Simulation summary

r²SCAN+rVV10 run on tetragonal Sr4AsP2 in I-42d finished: E_f = -1.3 eV atom⁻¹
LAK run on Hg3S2Se in R3m (remark: doubtful: it includes the strain energy of another functional's geometry) finished: E_f = 0.0 eV atom⁻¹
r²SCAN run on CsCl-type YbPd finished: E_f = -0.8 eV atom⁻¹ [experimental value: formation enthalpy = -132 kJ/mol, or -0.684 eV/atom (Knudsen effusion mass loss and mass spectrometry)]
r²SCAN run on triclinic In3Ga3NP4As in P1 finished: E_f = -0.4 eV atom⁻¹
PET-OMat-S (machine-learned potential) run on monoclinic Ca4PI5 in C2/m finished: E_f = -1.7 eV atom⁻¹
GGA-PBEsol run on monoclinic WRe3P6Sb2 in Cm finished: E_f = -0.1 eV atom⁻¹
r²SCAN run on Ba5Ga2Sn in I4/mcm finished: E_f = -0.5 eV atom⁻¹
r²SCAN run on tetragonal NaLi2TcO4 in I-42m finished: E_f = -1.9 eV atom⁻¹
RPA@r²SCAN run on tetragonal Ta4Ni in I4/m finished: E_f = 0.0 eV atom⁻¹
PBEsol+SOC run on half-Heusler AuCaBi finished: E_f = -0.7 eV atom⁻¹
r²SCAN run on triclinic Lu4Zr3O12 in P-1 finished: E_f = -3.8 eV atom⁻¹
WC run on orthorhombic TaNiB4 in Cmmm (remark: doubtful: it includes the strain energy of another functional's geometry) finished: E_f = -0.3 eV atom⁻¹
r²SCAN run on LiGdHfO4 in P2/c finished: E_f = -3.4 eV atom⁻¹
r²SCAN run on CaLaZnSn in F-43m finished: E_f = -0.6 eV atom⁻¹
r²SCAN+rVV10 run on La5Bi3Br in P63/mcm finished: E_f = -1.3 eV atom⁻¹
r²SCAN+rVV10 run on trigonal Lu2PtO2 in P-3m1 finished: E_f = -2.8 eV atom⁻¹
r²SCAN run on cubic ScRhCuZn in F-43m finished: E_f = -0.5 eV atom⁻¹
r²SCAN run on tetragonal TiAg2 in P4/nmm finished: E_f = 0.0 eV atom⁻¹
r²SCAN run on Ta3NbW2 in P4/mmm finished: E_f = -0.1 eV atom⁻¹
r²SCAN run on U2PS in R-3m finished: E_f = -1.6 eV atom⁻¹
GGA-PBEsol run on hexagonal Sc6PtS2 in P-62m finished: E_f = -1.1 eV atom⁻¹
MS-B86bl run on tetragonal FrLiHgS2 in I-4m2 finished: E_f = -0.8 eV atom⁻¹
vdW-DF3-opt2 run on CdCl2-type NiI2 finished: E_f = -0.1 eV atom⁻¹ [experimental value: formation enthalpy = -22.4 kcal/mol (298 K)]
r²SCAN+rVV10 run on Zn0.943Ge0.057Te in F-43m, random alloy finished: E_f = -0.5 eV atom⁻¹